DFT results

Q: What does r2SCAN+rVV10 give for Sr3Ga2As4 (C2/c)?
A: The calculated density is 4.85 g/cm³, the signed distance to the hull of all other phases (positive above) is -7 meV/atom and the E_coh is 3.74 eV atom⁻¹.
Measurements on Sr3Ga2As4 (C2/c) find a density of 4.847 g/cm³ (single crystal, 200 K, calculated from X-ray cell).

Task: estimate the PET-MAD-S 1.6 (machine-learned potential) result for Ag2CuAl (I-4m2).
Answer: formation energy -0.01 eV atom⁻¹

Q: What does PBE give for PtMoCa (F-43m, no. 216)?
A: The formation energy is 0.38 eV atom⁻¹.

Q: What does r2SCAN give for ZrAg2Cs2Te4 (C222, no. 21)?
A: The electronic contribution to the dielectric constant is 5.47, the frequency of the lowest-lying optical mode is 36 1/cm, the maximum phonon frequency ω_max at Γ (with NAC) is 234 1/cm, the largest principal refractive index is 2.40 and the maximum principal value of the zirconium Born effective charge tensor is 2.34 e.

Task: estimate the r2SCAN result for SnCs2F4 (Cmcm, no. 63).
Answer: net spin moment 0.00 μB per atom

Task: estimate the r2SCAN+rVV10 result for CdTlSbTe3 (Cc, no. 9).
Answer: bulk modulus B 22 GPa

Q: What does PET-OMAD-S (machine-learned potential) give for wurtzite boron nitride (at 8 GPa)?
A: The volume is 5.8 Å3/atom.
Experiment gives BN (F-43m) at ambient pressure a volume of 5.91 Å³/atom (diffraction).

Task: estimate the PBE+D3 result for LiSiNO (Pca21, no. 29) (-2.4% uniaxial strain along [010]).
Answer: harmonic mean of the directional hole effective masses 2.238 mₑ

Task: estimate the PBE result for ZrGeTe (P4/nmm, no. 129).
Answer: calculated density 7.32 g/cm³, signed distance to the hull of all other phases (positive above) -41 meV/atom, E_coh 4.91 eV atom⁻¹ and DOS(EF) 0.21 per eV per atom
As measured, it has a density of 7.66 g/cm³ (tetragonal, X-ray density).

Task: estimate the r2SCAN result for RuWB (Pmma, no. 51).
Answer: formation energy -0.23 eV atom⁻¹

Task: estimate the r2SCAN result for ordered Hf0.75Zr0.25N (P-6m2, no. 187).
Answer: calculated density 12.06 g/cm³, signed distance to the hull of all other phases (positive above) 0 meV/atom, E_coh 7.43 eV atom⁻¹ and DOS(EF) 0.08 per eV per atom

Q: What does r2SCAN give for Li5Rb2B7O14 (Ama2, no. 40)?
A: The volume is 10.9 Å3/atom.
Experiment gives it a volume of 10.79 Å³/atom (296 K, diffraction).

Task: estimate the r2SCAN result for Ho2CF2 (P-3m1, no. 164).
Answer: shear modulus μ 81 GPa and Young modulus 201 GPa

Q: What does r2SCAN+rVV10 give for InTl2LiCl6 (I4/m, no. 87)?
A: The signed distance to the hull of all other phases (positive above) is 0 meV/atom.

Q: What does HSE06, on the structure from r2SCAN give for ordered Ga0.5Al1.5O3 (Pna21, no. 33)?
A: The HSE06 electronic dielectric constant is 3.16.

Task: estimate the PBE result for Pb2CGe (11-20) (R3m, no. 160) (4.1 Å film).
Answer: surface electron affinity 3.93 eV

Q: What does PBEsol, at 300 K with vibrations give for BiIrZr (F-43m, no. 216)?
A: The PBEsol volume at 300 K including vibrational effects is 22.03 Å3/atom.

Task: estimate the r2SCAN result for Au2PtK4 (I-42d, no. 122).
Answer: net spin moment 0.00 μB per atom

Task: estimate the LDA result for AlAgTi2 (I4/mmm, no. 139) (remark: doubtful: it includes the strain energy of another functional's geometry).
Answer: formation energy -0.23 eV atom⁻¹

Q: What does r2SCAN give for rock-salt AgCl (Fm-3m)?
A: The calculated density is 5.58 g/cm³, the signed distance to the hull of all other phases (positive above) is -51 meV/atom and the E_coh is 2.73 eV atom⁻¹.
As measured, it has a density of 5.56 g/cm³ (single crystal, 293 K) and a cohesive energy of 2.75 eV per atom (six-coordinate structure).

Q: What does r2SCAN give for vanadium dioxide (Fm-3m, no. 225)?
A: The volume is 8.7 Å3/atom.
As measured, VO2 (P21/c) has a volume of 9.79 Å³/atom (diffraction).

Q: What does PBEsol give for α-tin (at 4 GPa)?
A: The ν (Hill average) is 0.337, the longitudinal acoustic velocity (polycrystalline average) is 3.843 km/s, the shear sound speed (polycrystalline) is 1.905 km/s and the elastic Debye temperature θD is 199.8 K.
Measurements on Sn (I41/amd) at ambient pressure find a Poisson's ratio of 0.36 and a transverse speed of sound of 1.67 km/s (298 K). Measurements on Sn (gray, Fd-3m) at ambient pressure find a Debye temperature of 210 K (calorimetric, low-temperature limit). Measurements on Sn (phase not stated) at ambient pressure find a longitudinal speed of sound of 3.32 km/s (plate (bulk) velocity).

Q: What does r2SCAN with spin-orbit coupling give for BiBaK (P63/mmc, no. 194)?
A: The E_inv (r2SCAN, negative for inverted bands) is 0.28 eV.

Q: What does a test of r2SCAN's magnetic order (no splitting calculated) give for CrSeO4 (Pm, no. 6)?
A: The mean altermagnetic spin-splitting energy calculated with the HSE06 hybrid functional is 0.000 eV.

Task: estimate the r2SCAN result for Fe4TlS5 (C2/m, no. 12).
Answer: calculated density 4.03 g/cm³, signed distance to the hull of all other phases (positive above) -3 meV/atom and E_coh 4.13 eV atom⁻¹

Task: estimate the r2SCAN result for Th3Ir2ZnGa3 (P-62m) (no spin).
Answer: volume 21.0 Å3/atom

Task: estimate the r2SCAN result for RuKO2F (I41/a, no. 88).
Answer: maximum local moment m_max 0.85 μ_B, saturation magnetization 0.00 T and energy by which FM order is favored over the best competing order -72.5 meV per magnetic atom

Task: estimate the r2SCAN result for MgLiF3 (Cmcm, no. 63).
Answer: formation energy -3.49 eV atom⁻¹

Q: What does TPSS give for HfSiS4 (I41/amd)?
A: The conduction-band effective mass is 0.37 mₑ.

Task: estimate the r2SCAN result for V2TlRb2CsO6F2 (P-3m1, no. 164).
Answer: formation energy -2.49 eV atom⁻¹

Q: What does r2SCAN give for L12 vanadium trialuminide (Pm-3m, no. 221)?
A: The calculated density is 3.63 g/cm³, the signed distance to the hull of all other phases (positive above) is 131 meV/atom and the E_coh is 4.07 eV atom⁻¹.
In experiments on VAl3 (I4/mmm), the density is 3.685 g/cm³ (X-ray).

Task: estimate the HSEsol result for Ba2NBr (R-3m, no. 166).
Answer: theoretical energy gap 1.80 eV